Calculations on Sc2Pt2GaAl3 (space group #8) with r2SCAN yield a mean atomic volume of 17.2 A^3/atom.
Calculations on Ba21Al40 (space group #157) with r2SCAN yield a mean atomic volume of 27.6 A^3/atom. As measured, it has a volume of 27.28 Å³/atom (293 K, diffraction).
Calculations on SnP3O9 (space group #188) with r2SCAN yield a mean atomic volume of 15.6 A^3/atom.
With r2SCAN, we obtain for TmMn12 (space group #119) a mean atomic volume of 15.7 A^3/atom.
With HSE06, we obtain for W3Pd2 (space group #139) a mean atomic volume of 15.2 A^3/atom.
Calculations on Cu2PbAs2 (space group #122) with PBEsol yield a mean atomic volume of 21.3 A^3/atom.
Calculations on Ir2Si (space group Pnma) with r2SCAN yield a mean atomic volume of 13.4 A^3/atom.
Calculations on C12H12FeN10O2 (space group #14) with r2SCAN+rVV10 yield a mean atomic volume of 9.1 A^3/atom.
Calculations on Ba2IrAuCd4 (space group #38) with PBEsol yield a mean atomic volume of 25.4 A^3/atom.
Calculations on Cs3CmF6 (space group #14) with r2SCAN yield a mean atomic volume of 24.9 A^3/atom.
With SevenNet-0 (machine-learned potential), we obtain for RbHgGaF6 (space group #149) a mean atomic volume of 19.1 A^3/atom.
Calculations on Sr2Cu6Sn (space group #12) with SOGGA11 yield a mean atomic volume of 20.4 A^3/atom.
With PBEsol, we obtain for IrPd2Ge4 (space group #2) (-1% uniaxial strain along [001]) (remark: doubtful: it relaxed to a cell whose proportions differ from the given one's by over 8%) a mean atomic volume of 16.2 A^3/atom.
With MACE-MPA-0 (machine-learned potential), we obtain for Ba2Ir2CoRhB4 (space group #21) a mean atomic volume of 17.8 A^3/atom.
With r2SCAN, we obtain for ThRu2B2 (space group #70) a mean atomic volume of 14.9 A^3/atom.
With rev-vdW-DF2, we obtain for CaZn(CO3)2 (space group R-3) a mean atomic volume of 10.8 A^3/atom.
Calculations on TaRuRh2 (space group Cmcm) with rVV10 yield a mean atomic volume of 15.1 A^3/atom.
Calculations on AlSnO3 (space group #162) with r2SCAN yield a mean atomic volume of 13.8 A^3/atom.
With PET-OMAD-S (machine-learned potential), we obtain for Ru3Ge (space group P63/mmc) a mean atomic volume of 13.5 A^3/atom.
Calculations on Zn15FeHf16O48 (space group #1) with r2SCAN yield a mean atomic volume of 11.7 A^3/atom.
With PBEsol, we obtain for Hg2Ge2PAs3 (space group C2) (-1% biaxial strain in the (001) plane) a mean atomic volume of 24.1 A^3/atom.
With r2SCAN, we obtain for Cd2P6O17 (space group P21/c) a mean atomic volume of 14.2 A^3/atom. Experimentally, it has a volume of 14.00 Å³/atom (diffraction).
With r2SCAN+rVV10, we obtain for C2H7NaO4S2 (space group #33) a mean atomic volume of 10.8 A^3/atom. In experiments on C2H7NaO4S2 (Pna21), the volume is 11.29 Å³/atom (223 K, diffraction).
Calculations on alpha-quartz SiO2 (space group #154) (-2% biaxial strain in the (0001) plane) with Vashishta (force field) yield a mean atomic volume of 12.2 A^3/atom. When unstrained SiO2 (P3221) is measured, the volume is 13.03 Å³/atom (diffraction).
With PBEsol, we obtain for Fe5NiGa2 (space group I4/mmm) (-3% biaxial strain in the (100) plane) a mean atomic volume of 11.1 A^3/atom.
Calculations on Zr2SeS3 (space group #12) with r2SCAN+rVV10 yield a mean atomic volume of 24.2 A^3/atom.
With r2SCAN, we obtain for CuScTiBSe2 (space group #156) a mean atomic volume of 17.2 A^3/atom.
Calculations on Rb2MgGeTe4 (space group #121) (-0.8% biaxial strain in the (100) plane) with r2SCAN yield a mean atomic volume of 35.5 A^3/atom.
Calculations on Cr3W6Re2 (space group #12) with HISS yield a mean atomic volume of 14.5 A^3/atom.
With r2SCAN+rVV10, we obtain for AgGeSb2 (space group #6) a mean atomic volume of 25.0 A^3/atom.
Calculations on Ag2SnAsP (space group P2/c) (2 + 2 superlattice) with PBEsol yield a mean atomic volume of 20.0 A^3/atom.
With r2SCAN+rVV10, we obtain for C11H14ClNO3S (space group P-1) a mean atomic volume of 9.7 A^3/atom.